Calculated properties

Within DD-r2SCANH, ordered Cd$_{0.25}$Zn$_{0.75}$Se [P$\bar{4}$m2] (biaxial ε$_∥$ = +0.75%, (110) plane) is found to have a theoretical smallest direct gap of 2.302 eV. Experimentally, Cd0.25Zn0.75Se (alloy, F-43m) has a band gap of 2.46 eV (film, 15 K, photoluminescence).
Within r2SCAN, Zn$_3$S$_2$Se [R3m] is found to have a theoretical smallest direct gap of 2.167 eV.
zincblende AlN was studied in evGW@r2SCAN, where its theoretical smallest direct gap equals 6.777 eV. Experimentally, AlN (F-43m) has a smallest direct gap of 5.93 eV (film, spectroscopic ellipsometry).
Within HSE06, CdHgSSe [P3m1] (-2.4% equibiaxial strain in (0001), other strain components zero) is found to have a theoretical smallest direct gap of 0.805 eV.